With HSE06 hybrid DFT, we obtain for interstitial O in K4B10O15(OH)4 (C2/c) a (0/-) CTL above the VBM of 2.63 eV, a (0/-) CTL below the CBM of 4.38 eV, a (-/2-) CTL above the VBM of 3.24 eV and a (-/2-) CTL below the CBM of 3.77 eV. With r2SCAN meta-GGA, we obtain for La₂Ag₂Sn₃ (Cmcm) a R at λ = 450 nm of 52 %, a R at λ = 550 nm of 50 %, a R at λ = 633 nm of 53 % and a R at λ = 650 nm of 52 %. With r2SCAN meta-GGA, we obtain for Ni₂NbGa (P6₃/mmc) a Vzz(Ni) of 0.16 ×10²¹ V/m², an asymmetry parameter of the electric field gradient at Ni of 0.00, a Ni NQCC (absolute value) of 0.642 MHz, a frequency of the uppermost Ni NQR line of 0.321 MHz, a Vzz(Nb) of -8.35 ×10²¹ V/m² and an asymmetry parameter of the electric field gradient at Nb of 0.00. With MS-B86bl, we obtain for nickel monocarbide (NiC) (Cmcm) a heat of formation of 0.60 eV/atom. Calculations on CeCo9Ga4 (I4/mcm) with r²SCAN with spin–orbit coupling yield a magnetic anisotropy constant K of 1.85 MJ/m³, an E_MCA of 0.22 meV per magnetic atom, an anisotropy field of 5.7 T, a dimensionless magnetic hardness (κ) of 1.88, a theoretical maximum energy product of 131 kJ/m³ and a spin-only magnetisation of 0.81 T. Calculations on BaLaAgSe3 (Cmcm) with r²SCAN with spin–orbit coupling yield a thermoelectric power of the undoped crystal at 900 K with density-of-states scattering of -612 μV K⁻¹. With r²SCAN+rVV10, we obtain for C5H6ClNO4S2 (P21/c) an average partial charge on carbon by Bader partitioning of 1.04 e, an average partial charge on hydrogen by Bader partitioning of 0.13 e, an average partial charge on oxygen by Bader partitioning of -1.19 e, an average partial charge on nitrogen by Bader partitioning of -1.33 e, an average partial charge on sulfur by Bader partitioning of 0.17 e and an average partial charge on chlorine by Bader partitioning of -0.19 e. With r²SCAN+U, we obtain for Ca₂MnSbO₆ (P1̄) an effective valence band density of states (300 K) of 2.3e+19 cm⁻³, a separation of the two highest valence bands in the VBM spin channel of 0.24 eV and an energy distance to the opposite-spin VBM of 1.23 eV. In the lab, MgS (Fm-3m) shows a volume of 17.61 Å³/atom (diffraction). With r2SCAN meta-GGA, we obtain for magnesium sulfide (MgS) (P4₂/mnm) an average volume per atom of 23.5 Å^3/atom. Calculations on Sr2Ga7Ge (P-4m2) with r2SCAN meta-GGA yield a B0 of 58 GPa. With r2SCAN meta-GGA, we obtain for BaYCuO₃ (Cmcm) (remark: elastically unstable) a C11 of 127 GPa, a C12 of 17.1 GPa, a C13 of 47.9 GPa, a C22 of 55.6 GPa, a C23 of 43.4 GPa and a C33 of 225 GPa. Calculations on Al₂(Se₂O₅)(SeO₃)₂ (Pc) (absolute temperature 600 K) with r2SCAN meta-GGA yield a phononic part of the thermal conductivity of 2.0 W/mK, a lattice contribution to thermal conductivity in the isotopically pure limit of 2.0 W/mK, a lattice thermal conductivity including grain-boundary scattering (100 nm grains) of 1.7 W/mK, a lattice thermal diffusivity (D_lat) of 0.72 mm²/s, a CV/V of 2.81 MJ/(m³ K) and an anharmonic phonon line width in % of frequency (heat-capacity-weighted average) of 4.6.